Task: estimate the r²SCAN result for Hf3Ti (P63/mmc).
Answer: average volume per atom 21.1 Å3/atom

Q: What does r²SCAN give for orthorhombic LaCmS3 (Pnma)?
A: The average volume per atom is 24.1 Å3/atom.

Task: estimate the r²SCAN+U result for Mg2Fe3SbO9 (P63/mcm).
Answer: average volume per atom 11.0 Å3/atom

Task: estimate the r²SCAN result for Zr2TaNbGe2 (Immm) (+3% biaxial strain in the (001) plane).
Answer: average volume per atom 19.4 Å3/atom

Task: estimate the r²SCAN result for rock-salt AsSc (Fm-3m).
Answer: average volume per atom 20.5 Å3/atom
Measurements on it find a volume of 20.39 Å³/atom (diffraction).

Task: estimate the r²SCAN result for BaLa2O4 (Pnma).
Answer: average volume per atom 17.9 Å3/atom

Task: estimate the GGA-PBEsol result for Zr2ZnN (Cmcm).
Answer: average volume per atom 15.2 Å3/atom

Q: What does mBEEF give for tetragonal Au4BaPt2 (I4/mmm)?
A: The average volume per atom is 19.2 Å3/atom.